DFT results

compound	symmetry	system	observed	method	remark	result
HfTe2 (hafnium ditelluride)	P63mc	-	-	r2SCAN+rVV10	-	permittivity at 633 nm (ε1) -2.9; permittivity at 633 nm (ε2) 12
Ra2MgNpO6	Fm-3m	-	-	r2SCAN	-	electron density of states mass 26 m_e; effective density of conduction states at 300 K 3.3e+21 per cm³; distance to the next conduction band of its spin 0.00 eV; hole density of states mass 30 m_e; effective density of valence states at 300 K 4.2e+21 per cm³; distance to the next valence band of its spin 0.49 eV
Mn2NbAl	Fm-3m	-	-	r2SCAN	-	electrons per atom (filled shells, Mn 3d) 5.7; band centre from the Fermi level (filled shells, Mn 3d) -2.62 eV; electrons per atom (filled shells, Nb 4d) 4.5; band centre from the Fermi level (filled shells, Nb 4d) -2.35 eV; electrons per atom (filled shells, Al 3p) 2.7; band centre from the Fermi level (filled shells, Al 3p) -3.02 eV
IrCoCr2	I4/mmm	-	-	r2SCAN + spin-orbit coupling	-	orbital moments (spins along a, Cr) 0.020 μB; orbital moments (spins along a, Co) 0.067 μB
PuNaCs2F6	Fm-3m	-	-	r2SCAN	-	nearest neighbours (Pu–F) 2.28 Å; nearest neighbours (Na–F) 2.31 Å; nearest neighbours (Cs–F) 3.25 Å
VInCdF6	C2	-	-	r2SCAN+U	-	field gradient Vzz (V) 8.16 ×10²¹ V/m²; field gradient's asymmetry (V) 0.17; quadrupole coupling size (V) 10.3 MHz; highest NQR line (V) 2.19 MHz
Zn11Dy3	Immm	-	-	r2SCAN	-	unscreened plasma energy of free electrons 4.25 eV; least unscreened plasma energy over polarisations 3.57 eV; lowest plasmon 13.45 eV; plasmonic quality −ε1/ε2 at 633 nm 0.45; sunlight absorbed by an opaque piece 36 %; daylight through a 10 nm film 23 %
Sn6NiY2	Cmmm	-	-	r2SCAN	-	electrons per atom (filled shells, Sn 5p) 2.7; band centre from the Fermi level (filled shells, Sn 5p) -3.03 eV
CuNi6Nb	P-6m2	-	-	r2SCAN	-	reflectance (450 nm) 62 %; reflectance (550 nm) 62 %; reflectance (633 nm) 61 %; reflectance (650 nm) 61 %
Ag2La4O (1 0 0) surface	I4/mmm	film thickness 12.4 Å	-	MACE-MPA-0 (machine-learned potential)	-	surface energy 0.63 J/m²
SnAlTi4	C2/m	-	-	r2SCAN	-	bulk modulus 122 GPa
L12-ordered Pt3Cr	-	-	ordered moment 2.88 μB (for Cr, polarized neutron diffraction)	rSCAN	-	density of states within about 0.4 eV of the Fermi level 1.076 states/eV per atom; spin polarisation near the Fermi level 49.98 %; largest spin moment on one atom 3.216 μB
ZnCuNi2	C2/m	-	-	PBEsol	without LO-TO splitting	top optical phonon 286 cm⁻¹
CoFePaH6	P-6m2	-	-	r2SCAN	-	net moment 0.14 μB per atom
VCuRb2Cl6	P-3m1	-	-	r2SCAN+U+rVV10	-	mean Bader charge (Rb) 0.88 e; mean Bader charge (Cu) 0.73 e; mean Bader charge (V) 1.73 e; mean Bader charge (Cl) -0.70 e
IrNi3Y2As4	P-4m2	-	-	r2SCAN	-	field gradient Vzz (Y) 1.32 ×10²¹ V/m²; field gradient's asymmetry (Y) 0.83
In2TbPmTe4	P2/m	-	-	r2SCAN+rVV10	-	reflectance (450 nm) 50 %; reflectance (550 nm) 40 %; reflectance (633 nm) 37 %; reflectance (650 nm) 36 %
AuMn5S8	F-43m	-	-	HSE06	-	theoretical gap of one spin 1.65 eV
TlLiKAs	R3m	-	-	PBEsol+D3(BJ)	-	hole mass (harmonic mean over directions) 0.399 m_e; shear modulus (Hill average) 14.85 GPa; Young's modulus (Hill average) 37.57 GPa; elastic constant C11 54.36 GPa; elastic constant C12 19.82 GPa
Fe3Cr2SbP6O24	P1	-	-	r2SCAN+U	-	sizes of spin moments (with spin-orbit coupling, Fe) 4.00 μB; sizes of spin moments (with spin-orbit coupling, Cr) 3.21 μB; net spin moment (with spin-orbit coupling) 5.00 μB per formula unit
Li4V2H3P4O16	P1	-	-	HSE06	-	theoretical band gap 0.37 eV
Ga3Y10Sb3	P-62m	-	-	r2SCAN	-	field gradient Vzz (Ga) 6.16 ×10²¹ V/m²; field gradient's asymmetry (Ga) 0.20; quadrupole coupling size (Ga) 25.5 MHz; highest NQR line (Ga) 12.8 MHz; field gradient Vzz (Sb) 10.0 ×10²¹ V/m²; field gradient's asymmetry (Sb) 0.39
Ni4Pd2O9	P-3c1	-	-	r2SCAN+U	-	electrons per atom (filled shells, Ni 3d) 8.1; band centre from the Fermi level (filled shells, Ni 3d) -3.38 eV; electrons per atom (filled shells, Pd 4d) 7.9; band centre from the Fermi level (filled shells, Pd 4d) -4.28 eV; electrons per atom (filled shells, O 2p) 5.0; band centre from the Fermi level (filled shells, O 2p) -3.90 eV
HfO2 (hafnium oxide)	Pbcn	-	HfO2 (monoclinic, P21/c): smallest direct gap 5.61 eV (powder, 300 K, diffuse reflectance); HfO2 (phase not stated): band gap 5.6 eV (approximate, gate dielectric)	HSE06	-	theoretical least direct gap 6.50 eV; theoretical band gap with spin-orbit coupling 6.47 eV